First-principles data

tetragonal CeGeO4 [I4_1/amd, no. 141] was studied in DFT (r2SCAN), where its volume equals 13.6 Å³ per atom.
Within r2SCAN+rVV10, 3R-WS2 [R3m] is found to have a volume of 18.1 Å³ per atom. Experimentally, it has a volume of 17.74 Å³/atom (diffraction).
Within optB88-vdW, cubic KNa3F4 [Pm-3m, no. 221] is found to have a volume of 14.8 Å³ per atom.
tetragonal BaPd2SbF [P4/nmm, no. 129] was studied in r2SCAN+rVV10, where its volume equals 22.7 Å³ per atom.
SiGe [P-3m1] was studied in Tersoff (force field), where its volume equals 21.3 Å³ per atom.
trigonal Hf2WC3 [P-3m1, no. 164] was studied in DFT (r2SCAN), where its volume equals 11.7 Å³ per atom.
Within DFT (r2SCAN), tetragonal MoGeSi [P4/nmm, no. 129] is found to have a volume of 14.2 Å³ per atom.
RbKHgTe2 [I-4m2] was studied in HSEsol, where its volume equals 37.1 Å³ per atom.
Within DFT (PBE), orthorhombic Rb2LiVSe4 [Fddd, no. 70] is found to have a volume of 32.5 Å³ per atom.
fluorite CdF2 (pressure: 5 GPa) was studied in DFT-LDA, where its volume equals 11.9 Å³ per atom. Experiment gives CdF2 (Fm-3m) at ambient pressure a volume of 13.03 Å³/atom (diffraction).
Within DFT-LDA, hexagonal LaCu2 [P6/mmm, no. 191] is found to have a volume of 19.2 Å³ per atom. Measurements on LaCu2 (P6/mmm) find a volume of 20.81 Å³/atom (diffraction).
Within DFT (r2SCAN), orthorhombic LiMgVO4 [Cmcm, no. 63] is found to have a volume of 11.4 Å³ per atom. Measurements on it find a volume of 10.80 Å³/atom (293 K, diffraction).